With GGA-PBEsol, we obtain for potassium hexafluorotantalate (KTaF₆) in Fm3̄m an atomic volume of 23.6 Å³ per atom.

Experimentally, SrS (Fm-3m) at ambient pressure has a volume of 27.14 Å³/atom (diffraction). With GGA-PBE, we obtain for B1 strontium sulphide (external pressure of 8 GPa) an atomic volume of 24.5 Å³ per atom.

Calculations on WOBr3 in Immm with r²SCAN yield an atomic volume of 27.0 Å³ per atom.

With GGA-PBE, we obtain for Np1 Os1 Pt1 in Cm a highest magnetic moment on any atom of 3.69 Bohr magnetons, a magnetisation μ0M of 0.74 T, a modulus of the electron spin polarization P(EF) of 71 % and a lowest energy among non-FM spin configurations, referenced to FM of 29 meV per magnetic atom.

Calculations on Ca1 Pd1 Si3 in I4mm with r²SCAN yield an atomic volume of 17.6 Å³ per atom.

As measured, Ga6 Y1 (P4/nbm) has a volume of 19.07 Å³/atom (diffraction). With PET-OMat-S (machine-learned potential), we obtain for Ga6 Y1 in Pm3̄m an atomic volume of 30.1 Å³ per atom.

With r²SCAN, we obtain for CeNiC2 in Cc a volumetric mass density of 7.03 g/cc, a signed distance to the hull of all other phases (positive above) of 16 meV atom⁻¹, an E_coh of 6.29 eV atom⁻¹ and a Fermi-level density of states of 0.58 per eV per atom.

Calculations on AlBP2 in P-4m2 (-1.5% biaxial strain in the (110) plane) with GGA-PBE (remark: without LO-TO splitting) yield a highest phonon wavenumber at q = 0 (without LO–TO splitting) of 666 cm⁻¹.